SrPtIn3 (Pnma) | DFT-r2SCAN | energy above hull: 30 meV/atom | cohesive energy: 3.59 eV/atom | states at Fermi level: 0.31 per eV per atom | unenhanced Sommerfeld coefficient: 3.65 mJ/(mol K²) | density: 8.36 g/cm³ | formation energy with spin-orbit coupling: -0.651 eV/atom
VMo2Si (#131) | DFT-r2SCAN | energy above hull: 30 meV/atom | cohesive energy: 5.58 eV/atom | states at Fermi level: 0.49 per eV per atom | unenhanced Sommerfeld coefficient: 4.56 mJ/(mol K²) | density: 8.03 g/cm³
CrCo2B4 (#71) | DFT-r2SCAN | energy above hull: 3 meV/atom | cohesive energy: 5.70 eV/atom | states at Fermi level: 0.24 per eV per atom | unenhanced Sommerfeld coefficient: 3.92 mJ/(mol K²) | density: 6.69 g/cm³
Ca3Au2Bi3 (#63) | r2SCAN+rVV10 | energy above hull: 96 meV/atom | cohesive energy: 3.47 eV/atom | states at Fermi level: 0.33 per eV per atom | unenhanced Sommerfeld coefficient: 6.16 mJ/(mol K²) | density: 8.63 g/cm³ | formation energy with spin-orbit coupling: -0.722 eV/atom
Y5ZrP6 (C2/m) | DFT-r2SCAN | energy above hull: 4 meV/atom | cohesive energy: 5.70 eV/atom | states at Fermi level: 0.17 per eV per atom | unenhanced Sommerfeld coefficient: 4.8 mJ/(mol K²) | density: 4.54 g/cm³
W3CoB4 (#25) | DFT-r2SCAN | energy above hull: 85 meV/atom | cohesive energy: 6.99 eV/atom | states at Fermi level: 0.34 per eV per atom | unenhanced Sommerfeld coefficient: 6.40 mJ/(mol K²) | density: 13.89 g/cm³ | formation energy with spin-orbit coupling: -0.301 eV/atom
SrRuO3 (#167) | DFT-r2SCAN | energy above hull: 0.0 meV/atom | cohesive energy: 5.37 eV/atom | states at Fermi level: 0.23 per eV per atom | unenhanced Sommerfeld coefficient: 2.65 mJ/(mol K²) | density: 6.48 g/cm³; vs experiment: SrRuO3 (Pnma): Sommerfeld coefficient 30 mJ/(mol K²) (from 1 to 7 K, by relaxation calorimetry, on a polycrystal); SrRuO3 (orthorhombic, Pnma): density 6.484 g/cm³
Sc3Ag3Ge2Si (#189) | DFT-r2SCAN | energy above hull: 0.0 meV/atom | cohesive energy: 4.27 eV/atom | states at Fermi level: 0.15 per eV per atom | unenhanced Sommerfeld coefficient: 3.15 mJ/(mol K²) | density: 6.45 g/cm³
TiNbMoGa (#99) | DFT-r2SCAN | energy above hull: 27 meV/atom | cohesive energy: 5.25 eV/atom | states at Fermi level: 0.38 per eV per atom | unenhanced Sommerfeld coefficient: 3.56 mJ/(mol K²) | density: 7.88 g/cm³
Bi3SeS3 (#11) | r2SCAN+rVV10 | energy above hull: 123 meV/atom | cohesive energy: 3.10 eV/atom | states at Fermi level: 0.27 per eV per atom | unenhanced Sommerfeld coefficient: 4.41 mJ/(mol K²) | density: 6.76 g/cm³ | formation energy with spin-orbit coupling: -0.228 eV/atom
TaW3Mo8 (#65) | DFT-r2SCAN | energy above hull: 11 meV/atom | cohesive energy: 6.45 eV/atom | states at Fermi level: 0.46 per eV per atom | unenhanced Sommerfeld coefficient: 13.0 mJ/(mol K²) | density: 13.07 g/cm³ | formation energy with spin-orbit coupling: -0.041 eV/atom
Tl3AgU2Te6 (#12) | r2SCAN+rVV10 | energy above hull: 46 meV/atom | cohesive energy: 3.74 eV/atom | states at Fermi level: 0.19 per eV per atom | unenhanced Sommerfeld coefficient: 5.4 mJ/(mol K²) | density: 8.07 g/cm³ | formation energy with spin-orbit coupling: -0.604 eV/atom